[DFT (r2SCAN)] W4Rh5Cu (Pmmm): ε′(633 nm) = -1.3, Im(ε) at 633 nm = 36
[r2SCAN0] indium(III) antimonide: rigidity modulus μ of the isotropic aggregate = 26.0 GPa, orientation-averaged Young's modulus = 66.4 GPa, effective isotropic Poisson ratio = 0.277, c11 = 73.2 GPa, c12 = 37.7 GPa, c13 = 37.7 GPa [measured: shear modulus 22.1 GPa (isotropic average of measured elastic constants), Young's modulus 61.9 GPa (zincblende, isotropic polycrystal average), Poisson's ratio 0.27 (sphalerite), C11 66.69 GPa (300 K, ultrasound), C12 35.8 GPa (zincblende)]
[DFT (r2SCAN)] Ga2CuRh4V (P4/mmm, no. 123): copper electric field gradient (Vzz) = 0.23 ×10²¹ V/m², copper electric field gradient (EFG) asymmetry parameter = 0.58, magnitude of e²qQ/h at the Cu site = 1.22 MHz, Cu NQR frequency ν_NQR (highest line) = 0.644 MHz
[r2SCAN+rVV10] IrHBr4 (C2/c, no. 15): cell volume per atom = 27.3 Å3/atom
[vdW-DF3-opt2] ordered InSe0.75S0.25, selenium-site chlorine (site 3 of 3) in a sheet, site fraction 1/12 (remark: doubtful): workfunction = 4.31 eV
[HISS] GaBNSb (P3m1, no. 156), (0001) biaxial strain, ε∥ = +3.6%, ε⊥ = 0: theoretical energy gap = 0.00 eV
[r2SCAN+U] FeAgRbF6 (Imm2, no. 44): cell volume per atom = 16.2 Å3/atom
[DFT (r2SCAN)] GaPtTi2 (P4/mmm, no. 123): ωp = 3.38 eV, √⟨v_F²⟩ = 3.05 ×10⁵ m/s, ρ0 × λ = 14.2 ×10⁻¹⁶ Ω m², smallest principal plasma frequency = 2.64 eV, ħω_p (max) = 3.70 eV, best-axis ρλ = 11.9 ×10⁻¹⁶ Ω m²
[r2SCAN+rVV10] amorphous Ta56Sc44 oxide (remark: a learned potential made the glass): Cahill-Pohl minimum thermal conductivity at room temperature = 0.93 W/(m·K), high-T Cahill-Watson-Pohl minimum thermal conductivity = 1.0 W/(m·K), longitudinal sound velocity = 4.94 km/s, shear wave velocity = 2.59 km/s
[DFT (r2SCAN)] Au7P10I (P-31m, no. 162), T/K = 600: phonon frequency at 50% of cumulative κ_lat (grain size 100 nm) = 87 cm⁻¹, phonon frequency at 90% of cumulative κ_lat (grain size 100 nm) = 258 cm⁻¹
[DFT (r2SCAN)] Mn2Ti3S8 (C2/m): cell volume per atom = 19.1 Å3/atom
[r2SCAN+U] PbCrO(BO3) (Pnma): elastic tensor component C11 = 83.7 GPa, elastic tensor component C12 = 46.7 GPa, elastic tensor component C13 = 84.2 GPa, elastic tensor component C22 = 225 GPa, elastic tensor component C23 = 82.6 GPa, elastic tensor component C33 = 141 GPa
[DFT (r2SCAN)] Cu3Au4Al2 (C2/m): aluminum electric field gradient (Vzz) = -0.69 ×10²¹ V/m², aluminum electric field gradient (EFG) asymmetry parameter = 0.16, magnitude of e²qQ/h at the Al site = 2.46 MHz, Al NQR frequency ν_NQR (highest line) = 0.735 MHz
[DFT (r2SCAN)] TaAgS3 (Cmcm, no. 63), (021) slab, terminated by half a layer of Ag over S: surface energy σ = 0.31 J m-2
[DFT (r2SCAN)] Ga2CuSc (Cmcm, no. 63): ωp = 5.18 eV, √⟨v_F²⟩ = 6.13 ×10⁵ m/s, ρ0 × λ = 12.2 ×10⁻¹⁶ Ω m², smallest principal plasma frequency = 2.87 eV, ħω_p (max) = 6.76 eV, best-axis ρλ = 7.56 ×10⁻¹⁶ Ω m²
[HSE06+D3] RhBiS (P2_13, no. 198): net magnetic moment μ = 0.00 μ_B/atom